First-principles data

Calculations on ordered AgTe1.5S0.5 in Cc, #9 with r2SCAN+rVV10 yield a shear modulus of 15 GPa and a modulus of elasticity in tension of 36 GPa.
With DFT-r2SCAN, we obtain for ordered Ta0.75Nb0.25Mn2 in P3m1, #156 a shear modulus of 112 GPa, a modulus of elasticity in tension of 255 GPa, a negative ratio of transverse to axial strain of 0.14, a volumetric mass density of 10.4 g cm⁻³, an incompressibility K of 118 GPa and a Ranganathan–Ostoja-Starzewski anisotropy index of 0.04.
Calculations on ScMg2HfPd4 in R-3m, #166 with DFT-r2SCAN yield a shear modulus of 35.7 GPa, a modulus of elasticity in tension of 97.7 GPa, a negative ratio of transverse to axial strain of 0.37, a volumetric mass density of 8.55 g cm⁻³, an incompressibility K of 123 GPa and a Ranganathan–Ostoja-Starzewski anisotropy index of 0.55.
With DFT-r2SCAN, we obtain for PrCoGa2 in Cmmm, #65 a shear modulus of 47 GPa and a modulus of elasticity in tension of 120 GPa.
Calculations on BaIrSi3 in I4mm, #107 with DFT-r2SCAN yield a shear modulus of 57.4 GPa, a modulus of elasticity in tension of 146 GPa, a negative ratio of transverse to axial strain of 0.27, a volumetric mass density of 7.09 g cm⁻³, an incompressibility K of 105 GPa and a Ranganathan–Ostoja-Starzewski anisotropy index of 0.04.
With DFT-r2SCAN, we obtain for RbAu3Ga2 in Pnma, #62 a shear modulus of 21.9 GPa, a modulus of elasticity in tension of 59.2 GPa, a negative ratio of transverse to axial strain of 0.35, a volumetric mass density of 10.2 g cm⁻³, an incompressibility K of 67.1 GPa and a Ranganathan–Ostoja-Starzewski anisotropy index of 0.12.
Experimentally, BeS (F-43m) has a bulk modulus of 105 GPa. Experimentally, BeS (ZnS type, F-43m) has a density of 2.36 g/cm³. Calculations on BeS in P63mc, #186 with DFT-r2SCAN yield a shear modulus of 69.9 GPa, a modulus of elasticity in tension of 169 GPa, a negative ratio of transverse to axial strain of 0.21, a volumetric mass density of 2.36 g cm⁻³, an incompressibility K of 97.3 GPa and a Ranganathan–Ostoja-Starzewski anisotropy index of 0.09.
With DFT-r2SCAN, we obtain for YZr5Al3 in P63/mcm, #193 a shear modulus of 56.7 GPa, a modulus of elasticity in tension of 142 GPa, a negative ratio of transverse to axial strain of 0.25, a volumetric mass density of 5.42 g cm⁻³, an incompressibility K of 96.1 GPa and a Ranganathan–Ostoja-Starzewski anisotropy index of 0.19.